ordered CuGaTe1.5S0.5 (space group C2) by hybrid DFT (HSE06) -> calculated smallest direct band-gap energy E_g,dir 1.48 eV
kusachiite (Bi2CuO4) by DFT (r2SCAN) -> calculated smallest direct band-gap energy E_g,dir 1.43 eV, calculated fundamental gap including spin–orbit effects 1.28 eV; vs measured: band gap 1.72 eV (JCPDS 84-1969 phase, powder, UV-vis diffuse reflectance)
BaLu2Te4 (space group Pnma) by hybrid DFT (HSE06) -> calculated smallest direct band-gap energy E_g,dir 1.33 eV
Ho2O2S (space group P-3m1) by hybrid DFT (HSE06) (remark: 4f levels left out) -> calculated smallest direct band-gap energy E_g,dir 4.32 eV
Zn3Sb4O6F6 (space group I-43m) by GW (G0W0 from r2SCAN) -> calculated smallest direct band-gap energy E_g,dir 5.70 eV, Z(VBM) 0.80, Z(CBM) 0.84, calculated fundamental gap including spin–orbit effects 5.66 eV, calculated smallest same-k valence-to-conduction gap with SOC 5.66 eV
HgPd4F12 (space group I4/mmm) by hybrid DFT (HSE06) -> calculated smallest direct band-gap energy E_g,dir 0.40 eV
C16H14 (space group P21) by hybrid DFT (HSE06) -> calculated smallest direct band-gap energy E_g,dir 3.85 eV, calculated fundamental gap including spin–orbit effects 3.85 eV
GaTi4S8 (space group F-43m) by hybrid DFT (HSE06) -> calculated smallest direct band-gap energy E_g,dir 1.01 eV
In2Sb4S9 (space group P-3c1) by HSE06+D3 -> calculated smallest direct band-gap energy E_g,dir 0.89 eV, density 4.73 g/cm3, energy relative to competing phases 135 meV/atom
tetragonal YPO4 by hybrid DFT (HSE06) -> calculated smallest direct band-gap energy E_g,dir 8.05 eV; vs measured: optical gap 8.55 eV (powder, 7 K, exciton peak in VUV luminescence excitation spectrum)
MgZn3F8 (space group Cm) by DFT (r2SCAN) -> calculated smallest direct band-gap energy E_g,dir 5.23 eV
Ca3BiP (space group P4/mbm) by hybrid DFT (HSE06) -> calculated smallest direct band-gap energy E_g,dir 0.88 eV, calculated fundamental gap including spin–orbit effects 0.52 eV, calculated smallest same-k valence-to-conduction gap with SOC 0.52 eV